{"compound": "triclinic PdSe6Br2", "space_group": "P-1, No. 2", "system": "evaluated at temperature T = 300 K", "method": "r²SCAN+rVV10", "median speed (heat carriers along the worst direction) [km/s]": 0.82, "median lifetime (heat carriers along the worst direction) [ps]": 6.9}
{"compound": "tetragonal Ir2TiHfSr", "space_group": "I-4m2, No. 119", "method": "r2SCAN meta-GGA", "field gradient Vzz (Ti) [×10²¹ V/m²]": 3.47, "field gradient's asymmetry (Ti)": 0.00, "quadrupole coupling size (Ti) [MHz]": 20.7, "highest NQR line (Ti) [MHz]": 4.44}
{"compound": "trigonal SnBiSbO6", "space_group": "P-31c, No. 163", "system": "Sn on the Sb site (Sn_Sb), at the allowed chemical potentials that minimize its formation energy", "method": "r²SCAN with HSE06 band edges", "formation energy with Fermi level at valence band top (charge 0) [eV]": 2.02}
{"compound": "hexagonal AuCo6P4", "space_group": "P-6m2, No. 187", "method": "r2SCAN meta-GGA", "volume [Å³ per atom]": 11}
{"compound": "Sr2Ir2Zn3Ga", "space_group": "Cm", "method": "r2SCAN meta-GGA", "width of hyperbolic range [eV]": 0.00, "mean interband ε2 from 800 to 2500 nm": 31}
{"compound": "Ge(SeO3)2", "space_group": "Pa-3", "method": "HSE06 hybrid DFT", "electronic permittivity": 3.37, "refractive index": 1.84, "birefringence": 0.000, "reflectance below the gap": 0.087, "electronic polarisability [Å³ per formula unit]": 12.5}
{"compound": "monoclinic C4HCl2NO2", "space_group": "P2_1/c, No. 14", "method": "r²SCAN + spin-orbit coupling", "valence spin splitting [meV]": 0.00, "valence spin splitting coefficient α [eV Å]": 0.00, "conduction spin splitting [meV]": 0.00, "conduction spin splitting coefficient α [eV Å]": 0.00}
{"compound": "rhombohedral Ir2La4Br", "space_group": "R-3m, No. 166", "method": "r²SCAN+rVV10", "nearest neighbours (La–Ir) [Å]": 2.85, "nearest neighbours (La–Br) [Å]": 3.38}
{"compound": "orthorhombic Al7Ag5", "space_group": "Pmm2, No. 25", "method": "r2SCAN meta-GGA", "permittivity at 633 nm (ε1)": -26, "permittivity at 633 nm (ε2)": 23}
{"compound": "orthorhombic FeCr2Ge", "space_group": "Ama2, No. 40", "method": "r2SCAN meta-GGA", "states at the Fermi level per eV per atom of its element (Cr 3d)": 0.50, "states at the Fermi level per eV per atom of its element (Fe 3d)": 0.79, "states at the Fermi level per eV per atom of its element (Ge 4s)": 0.027, "states at the Fermi level per eV per atom of its element (Ge 4p)": 0.15}
{"compound": "monoclinic AgAcRaS3", "space_group": "C2/m, No. 12", "method": "r²SCAN+rVV10", "field gradient Vzz (Ag) [×10²¹ V/m²]": -4.70, "field gradient's asymmetry (Ag)": 0.76, "field gradient Vzz (Ra) [×10²¹ V/m²]": -10.7, "field gradient's asymmetry (Ra)": 0.68, "field gradient Vzz (Ac) [×10²¹ V/m²]": 7.66, "field gradient's asymmetry (Ac)": 0.65}
{"compound": "hexagonal Al3PdIr2Zr3", "space_group": "P-62m, No. 189", "method": "r²SCAN-L", "density of states within about 0.2 eV of the Fermi level [states/eV per atom]": 0.421}
{"compound": "hexagonal Ga3FeSr2", "space_group": "P6_3/mmc, No. 194", "method": "r2SCAN meta-GGA", "absorption of a small sphere in water (400 to 700 nm) [μm²/μm³]": 21, "absorption of a small sphere in water (700 to 1350 nm) [μm²/μm³]": 4.3}
{"compound": "rhombohedral Al2PtBa", "space_group": "R-3m, No. 166", "method": "r2SCAN meta-GGA", "site moments (Ba) [μB]": 0.14, "site moments (Pt) [μB]": 0.07, "site moments (Al) [μB]": 0.04}
{"compound": "tetragonal InCuSiSe4", "space_group": "I-4, No. 82", "method": "AM05", "volume [Å³ per atom]": 25}
{"compound": "anatase TiO2", "space_group": "I4_1/amd, No. 141", "system": "O-site N (N_O)", "method": "HSE06 hybrid DFT", "remark": "the host may rearrange around N_O(+7); N_O(+7) may not be converged; shallow levels aren't counted", "highest stable charge [e]": 7}
{"compound": "I4/mcm W2B(101) on Ibam Ba2ZnSb2(110)", "method": "r²SCAN+rVV10", "remark": "this method failed a lab check: work of separation", "work of separation [J/m²]": 1.79}
{"compound": "delafossite PtCoO2", "method": "r²SCAN+U", "thermal pressure at 300 K (a) [MPa/K]": 4.0, "thermal pressure at 300 K (b) [MPa/K]": 4.0, "thermal pressure at 300 K (c) [MPa/K]": 4.0}
{"compound": "cubic Li3SbO4", "space_group": "P-43n, No. 218", "method": "DFT (PBEsol)", "formation energy [eV per atom]": -1.7}
{"compound": "monoclinic VP2O7", "space_group": "C2/c, No. 15", "system": "evaluated at temperature T = 300 K", "method": "r²SCAN+U", "cubic forces at classical thermal displacements percent of harmonic": 13, "four phonon percent of heat carrying phonons scattering": 9, "tunnelling percent of conductivity": 4}
{"compound": "orthorhombic Zn2RbSbH2", "space_group": "Cmcm, No. 63", "method": "r2SCAN meta-GGA", "hole mass (along a) [m_e]": 0.44, "hole mass (along b) [m_e]": 1.5, "hole mass (along c) [m_e]": 1.7}
{"compound": "tetragonal ZnCoSc2", "space_group": "P4/mmm, No. 123", "method": "r2SCAN meta-GGA", "largest atomic moment [μB]": 1.38, "magnetisation [T]": 0.00, "size of the spin polarisation at Fermi level [%]": 0.00, "lead of parallel spins over the best other order [meV per magnetic atom]": -12}
{"compound": "triclinic Sb3AsO4F4", "space_group": "P1, No. 1", "method": "SevenNet-l3i5+D3(BJ) (machine-learned potential)", "remark": "doubtful: it relaxed to a cell whose proportions differ from the given one's by over 8%", "shear modulus (Hill average) [GPa]": 10.78, "Young's modulus (Hill average) [GPa]": 25.67, "highest zone-centre vibration of the computed cell [cm⁻¹]": 727.1, "energy of mixing from AsOF and SbOF in the P21 structure [meV/atom]": 8.238, "Poisson's ratio (Hill average)": 0.190}
{"compound": "cubic HoN", "space_group": "Fm-3m, No. 225", "system": "based on the r2SCAN crystal structure", "method": "DD-r²SCANH", "remark": "4f levels left out", "calculated band gap [eV]": 0.9, "measured": "HoN (Fm-3m): smallest direct gap = 1.48 eV (film, optical spectroscopy)"}